The first ionization potential is 7.83 eV for rhenium, 8.44 eV for osmium, 8.97 eV for iridium and 8.96 eV for platinum.